Within DFT-r2SCAN, NaO6VW (P1, no. 1) is found to have a net spin moment of 0.0 μB per atom.
Within BLYP, Co6TiW (P-6m2, no. 187) (remark: doubtful: it includes the strain energy of another functional's geometry) is found to have a formation enthalpy of -0.1 eV atom⁻¹.
Within DFT-PBE, CaCN2 (calcium cyanamide) (R-3m, no. 166) (at a pressure of 8 GPa) is found to have a computed direct band gap of 4.204 eV.
PdZnAl4 (R-3m) was studied in DFT-PBEsol, where its DOS near EF (about ±0.2 eV) equals 0.306 states/eV per atom.
Within r2SCAN, quasi-harmonic to first order, Au2CaGe2La (P-3m1, no. 164) is found to have a r2SCAN-calculated average linear thermal expansivity at T = 300 K of 11.6 ×10⁻⁶ K⁻¹, a linear thermal expansivity α averaged from 300 K to 1000 K using the r2SCAN meta-GGA of 11.7 ×10⁻⁶ K⁻¹ and a r2SCAN Grüneisen parameter γ at 300 K of 1.26.
A sheet of Sn3S2Se4 (R3) (2 layers) was studied in PBE+D3(BJ), where its cleaving energy equals 0.4 J m⁻².
galena (lead sulphide) was studied in r2SCAN+rVV10, where its energy above the convex hull of competing phases equals -355 meV atom⁻¹.
Within DFT-r2SCAN, BiPd4 (I4/m, no. 87) is found to have a net spin moment of 0.0 μB per atom.
LaRu4P12 (Im-3) was studied in DFT-r2SCAN, where its formation enthalpy equals -0.8 eV atom⁻¹.
Within BEEF-vdW, B4Ir3Ru3Th2 (Imm2, no. 44) is found to have a formation enthalpy of -0.6 eV atom⁻¹.
Measurements on Sb2Se3 (Pnma) find a volume of 27.09 Å³/atom (diffraction). antimonselite (antimony(III) selenide) was studied in r2SCAN+D4, where its V/N equals 28 Å3/atom.
NaO2Rb (P63/mmc, no. 194) was studied in DFT-r2SCAN, where its computed bandgap energy equals 2.0 eV.
Within DFT-PBEsol, rorisite (CaFCl) (P4/nmm) (remark: doubtful) is found to have a hole effective mass (harmonic mean over directions) of 1.419 m0.
In experiments on LiF (Fm-3m), the band gap is 14.4 eV. LiF (P63/mmc) was studied in DD-r2SCANH, where its computed bandgap energy equals 14.3 eV.
Within DFT-PBEsol, Al3As2P (P3m1, no. 156) is found to have a C13 of 40.74 GPa, a C33 of 149.0 GPa, a C44 of 36.47 GPa, a ν_VRH of 0.271, an empirical Vickers hardness estimate of 6.261 GPa and an isotropic aggregate VP of 6.345 km s⁻¹.
Li3BeAsS (P4/nmm) was studied in DFT-r2SCAN, where its V/N equals 14 Å3/atom.
Within PET-OMAD-S (machine-learned potential), Al3Pt (Pm-3n) (remark: without LO-TO splitting) is found to have a highest-frequency Γ mode without LO–TO splitting of 523 cm^-1.
Within DFT-r2SCAN, CoCrCs2S4 (C2, no. 5) is found to have a maximum local magnetic moment of 2.11 μ_B, a μ_0M_s of 0.00 T and an E(lowest non-FM order) − E(FM) of -47 meV per magnetic atom.
Al-doped 4H-SiC (N_Al = 10^20.5 cm⁻³, T_growth = 2200 °C, anion share = 1) was studied in VASP (PBEsol with hybrid band edges) (remark: in holes, at the solubility limit), where its log10 of the doping limit in cm⁻³ equals 18.02.
Within DFT-r2SCAN, AsRhS (Pmn21, no. 31) is found to have a formation enthalpy of -0.7 eV atom⁻¹.
When SbSI (phase not stated) is measured, the formation enthalpy is -25.4 kcal/mol (vapour pressure measurement). Within r2SCAN+rVV10, paraelectric SbSI (Pnma) is found to have a formation enthalpy of -0.4 eV atom⁻¹.
Within DFT-r2SCAN, LiVPd2 (I4/mmm) is found to have a net spin moment of 0.0 μB per atom.
Within DFT-r2SCAN, Mg6WMoO12 (R-3) is found to have a density of 4.72 g/cm³, an energy above the convex hull of competing phases of 47 meV atom⁻¹ and a cohesion energy of 5.58 eV atom⁻¹.
Within DFT-PBEsol, Ca3Ag (Pm-3m) is found to have a bulk elastic modulus of 25 GPa.